Computed values

Within DFT-PBEsol, TaRhAu2 in P4/mmm is found to have a C13 of 212.2 GPa, a C33 of 270.5 GPa, a C44 of 94.88 GPa, a νH of 0.393, a polycrystalline longitudinal sound velocity of 4.146 km/s and a transverse acoustic velocity vT in polycrystalline form of 1.739 km/s.
Within DFT-r2SCAN, Pd3Pt2Sn2 in C2/m is found to have a n(Pd 4d) per atom summed over filled states of 9.4, an occupied Pd 4d band centre relative to EF of -2.88 eV, a n(Pt 5d) per atom summed over filled states of 9.1, an occupied Pt 5d band centre relative to EF of -3.27 eV, a n(Sn 5s) per atom summed over filled states of 1.3 and an occupied Sn 5s band centre relative to EF of -8.45 eV.
GaAl2P2Sb in I-4m2 (external pressure of 1 GPa) was studied in TM, where its volume equals 22.5 Å^3/atom.
Si2Ge3C in Imm2 was studied in r2SCAN-L, where its density of electronic states g(E) within roughly 0.4 eV on either side of the Fermi level equals 0.037 states/eV per atom and its alloy formation enthalpy from the Imm2 parent compounds Si5C and Ge5C equals 67.79 meV per atom.
Within DFT-r2SCAN, MgCdSe2 in Cm is found to have a bulk modulus of 51 GPa.
Hf5Sn2C3 in R-3m was studied in DFT-r2SCAN, where its volume equals 16.4 Å^3/atom.
Sm3GaS6 in Cmc21 was studied in DFT-HSE06 (remark: 4f levels left out), where its theoretical minimum direct energy gap equals 3.01 eV and its theoretical band gap with SOC equals 2.93 eV.
Within HSE06 + spin-orbit coupling, hole carriers in As2Se3 (arsenic triselenide) in C2/m is found to have a Seebeck coefficient S at T = 300 K and doping concentration 1e+18 cm⁻³ of 609 uV/K, a Seebeck coefficient S at T = 300 K and doping concentration 1e+19 cm⁻³ of 411 uV/K, a Seebeck coefficient S at T = 300 K and doping concentration 1e+20 cm⁻³ of 223 uV/K and a Seebeck coefficient S at T = 300 K and doping concentration 1e+21 cm⁻³ of 64 uV/K.
Within r2SCAN+U, MnPtSbO6 in Pc is found to have a μ_0M_s of 0.47 T.
PbTm2Se4 in I-42d was studied in DFT-HSE06 (remark: 4f levels left out), where its theoretical energy gap equals 2.27 eV.
Within r2SCAN+rVV10, Sr2Ca4Bi3O2 in I4/mmm is found to have a shear modulus μ of 21.6 GPa, a modulus of elasticity in tension of 56.2 GPa, a Poisson ratio (ν) of 0.30, a ρ of 5.53 g cm⁻³, a bulk modulus −V(∂P/∂V) of 47.0 GPa and a universal anisotropic index of 2.7.
Within r2SCAN+rVV10 with HSE06 band edges, Mn_La in La4N2Se3 in C2/c (8f (0.16, 0.42, 0.57)) (remark: further charges may be stable) is found to have a 0–0 transition energy for electron capture starting from charge state 0 of 1.28 eV, a Franck–Condon shift for electron capture at charge 0 of 0.67 eV, an avg. phonon energy (e⁻ capture at q = 0) of 50 meV, a lower bound to the Huang-Rhys S factor for electron capture at a centre in charge state 0 of 13.4, a classical barrier for nonradiative electron capture in the 0 charge state of 0.14 eV and a photoluminescence peak energy for radiative recombination of a conduction-band electron with the defect in charge state 0 of 0.61 eV.
Within r2SCAN+rVV10, dimorphite (tetraarsenic trisulfide) is found to have a volume of 26.1 Å^3/atom. Measurements on it find a volume of 26.28 Å³/atom (diffraction).
Nb7In in Cmmm (external pressure of 3 GPa) was studied in PBEsol+DMFT, where its maximum dynamically screened moment of a d shell in the paramagnetic state equals 0.075 μB, its maximum instantaneous local moment of a d shell equals 1.748 μB and its quasiparticle mass renormalisation equals 1.104.
Within DFT-HSE06, the (100) surface of YPd7Si2 in I4/mmm (d_slab = 8.0 Å) (remark: doubtful: it includes the strain energy of another functional's geometry) is found to have a surface energy of 1.46 J/m^2.
RbInS2 in C2/c was studied in DFT-HSE06, where its lattice parameter along the a axis equals 11.230 Å, its b equals 11.230 Å, its cell length c equals 15.726 Å and its β angle equals 100.32 deg. When it is measured, a = 11.065, b = 11.064, c = 15.58 Å (single crystal, 153 K, single-crystal X-ray diffraction, on the paper's own axes).
Within HISS+SOC, ZrV3C4 in Pm-3m is found to have a lowest Γ-point phonon frequency excluding acoustic modes (imaginary reported as negative) of 200.4 cm^-1.
Ca3Ni2Sn3 in C2/m was studied in DFT-r2SCAN, where its single-crystal elastic constant C11 equals 77.8 GPa, its single-crystal elastic constant C12 equals 55.3 GPa, its single-crystal elastic constant C13 equals 17.3 GPa, its single-crystal elastic constant C22 equals 109 GPa, its single-crystal elastic constant C23 equals 36.7 GPa and its single-crystal elastic constant C33 equals 74.0 GPa.
Fm-3m Ni(110) on I-42m Cu2CdGeTe4(110) was studied in r2SCAN+rVV10, where its minimum interfacial distance equals 2.41 Å and its interface dipole potential equals -0.624 eV.
Within DFT-r2SCAN, Zr2AgSn in P4/mmm is found to have an E_form of -0.32 eV/atom.
Within DFT-PBEsol, Mg2Zn5S7 in R3m is found to have a theoretical energy gap of 2.22 eV.
Within r2SCAN+rVV10, Ca3AsP in P21/c (temperature: 600 K) is found to have a phonon thermal conductivity (κph) of 1.3 W m⁻¹ K⁻¹, an isotope-pure lattice thermal conductivity (LTC) of 1.3 W m⁻¹ K⁻¹, a κL at 100 nm grain size of 1.2 W m⁻¹ K⁻¹, a lattice thermal diffusivity αL of 0.84 mm²/s, a ρc_v of 1.55 MJ/(m³ K) and an anharmonic phonon linewidth as a percentage of phonon frequency (weighted by heat capacity) of 3.7.
Within DFT-r2SCAN, rock-salt titanium nitride is found to have a mean Bader atomic volume of titanium of 7.7 Å3 and a mean Bader atomic volume of nitrogen of 11.3 Å3.
Within r2SCAN+U, Fe3B7O13I (iron iodine boracite) in R3c is found to have a n(I 5p) per atom summed over filled states of 5.5 and a barycentre of the filled part of the I 5p band referenced to the valence band edge Ev of -2.20 eV.